Task: estimate the r2SCAN meta-GGA result for Ti$_4$CoIr (No. 123).
Answer: computed band gap 0.00 eV

Task: estimate the AM05 result for MgCd3Hg2Se6 (P3m1) (remark: doubtful: the gap is so narrow that the bands may be crossed or inverted).
Answer: computed band gap 0.04 eV

Task: estimate the HSE06 hybrid DFT result for Cd$_3$S$_2$Se (No. 71) (at p = 1.5 GPa).
Answer: computed band gap 0.70 eV

Q: What does r2SCAN meta-GGA give for Ta$_6$C$_2$N (No. 149)?
A: The computed band gap is 0.00 eV.

Task: estimate the HSE06 hybrid DFT result for Sr$_6$N$_3$H$_2$Cl (No. 164).
Answer: computed band gap 2.81 eV

Q: What does DFT (PBEsol) give for ilmenite-type MgGeO$_3$ (ε_[0001] = -3%, uniaxial)?
A: The computed band gap is 3.90 eV.
When unstrained MgGeO3 (Pbca) is measured, the optical gap is 5.68 eV (polycrystal, 295 K, diffuse reflectance).

Task: estimate the HSE06 hybrid DFT result for NaAgF$_3$ (No. 14).
Answer: computed band gap 2.59 eV

Task: estimate the HSE06 hybrid DFT result for the (110) surface of LaYNi2Ge4 (Amm2) (5.9 Å film).
Answer: computed band gap 0.00 eV

Task: estimate the HSE06 hybrid DFT result for Ag$_3$SCl (No. 4).
Answer: computed band gap 1.37 eV

Q: What does HSE06 hybrid DFT give for C$_{11}$H$_{15}$CrN$_2$O$_{10}$ (No. 15)?
A: The computed band gap is 3.59 eV.

Q: What does r2SCAN meta-GGA give for CrNiRh$_4$Ga$_2$ (No. 123)?
A: The computed band gap is 0.00 eV.

Task: estimate the LDA+SOC result for CuGeO3 (R3c).
Answer: computed band gap 0.00 eV
Experiment gives CuGeO3 (Pmma) an optical gap of 3.5 eV (roughly, at an unstated temperature, from the absorption edge).

Q: What does optB86b-vdW give for MgZn$_2$Sb$_2$ (No. 164)?
A: The computed band gap is 0.00 eV.

Q: What does r²SCAN+rVV10 give for BaCaCuH5 (Ama2)?
A: The computed band gap is 2.15 eV.

Task: estimate the HSE06 hybrid DFT result for In$_5$GaN$_6$ (No. 21).
Answer: computed band gap 0.79 eV

Task: estimate the HSE06 hybrid DFT result for Li3Ni3MnO8 (P-1).
Answer: computed band gap 1.98 eV